According to r²SCAN+rVV10, Rb2ZnTe2 (Pmmn) has a D_calc of 4.23 g/cc, a signed distance to the hull of all other phases (positive above) of 70 meV atom⁻¹ and an energy of cohesion of 2.64 eV atom⁻¹.
According to DFT (PBE), K2ThO3 (C2/c) has a magnetic moment per atom of 0.00 μ_B/atom.
At the r2SCAN meta-GGA level, IrSn (P-62m) shows a formation energy from the elements of -0.24 eV atom⁻¹.
According to r²SCAN+rVV10, Ca2Cr2Ge2C (I4/mmm) has a G of 61 GPa and a Young's modulus (Y) of 146 GPa.
At the DFT (PBEsol) level, NiAs-type SnCu (P63/mmc) (+2% uniaxial strain along [0001], other dimensions held) shows a calculated energy band gap of 0.00 eV.
At the MACE-MPA-0 (machine-learned potential) level, fcc Cu (biaxially strained by +0.8% in the (001) plane) shows a V/N of 12.1 A^3/atom. As measured, unstrained Cu (Fm-3m) has a volume of 11.83 Å³/atom (diffraction).
At the DFT (PBEsol) level, Rb2Te (Fm-3m) (at the lattice parameters of Rb2Se) (remark: doubtful) shows a m_h* (harmonic average over directions) of 1.681 m_0.
At the DFT-LDA level, InAl2N3 (P3m1) shows a formation energy from the elements of -1.13 eV atom⁻¹.
According to r2SCAN meta-GGA, TaWGeC (P63mc) has a formation energy from the elements of -0.18 eV atom⁻¹.
At the DFT (PBEsol) level, CaMg2SbAs (P-3m1) (superlattice with a 2 + 2 repeat) (remark: doubtful) shows an average high-frequency dielectric constant of 10.12, a mean phonon thermal conductivity κ_ph at a temperature of 300 K of 3.520 W m-1 K-1, a lattice thermal conductivity perpendicular to the c axis at 300 K of 3.694 W m-1 K-1, a c-axis component of the lattice thermal conductivity tensor at 300 K of 3.172 W m-1 K-1, a mean phonon thermal conductivity κ_ph at 300 K, excluding phonon-isotope scattering of 3.550 W m-1 K-1 and a n_avg (long-wavelength limit, mean over directions) of 3.181.
According to DFT (PBE), Rb2HfSb2 (Ibam) has a D_calc of 4.47 g/cc, a signed distance to the hull of all other phases (positive above) of -1 meV atom⁻¹ and an energy of cohesion of 3.12 eV atom⁻¹.
At the DFT (PBEsol) level, RuCoSi2 (P4/mmm) shows a near-Fermi-level density of states (DOS, window half-width ≈ 0.2 eV) of 0.457 states/eV per atom, a Fermi velocity averaged over the Fermi surface of 3.894 10⁵ m/s, a Hill shear modulus of 89.19 GPa, a modulus of elasticity (Hill average) of 239.6 GPa, a second-order elastic constant C11 of 391.0 GPa and a second-order elastic constant C12 of 203.7 GPa.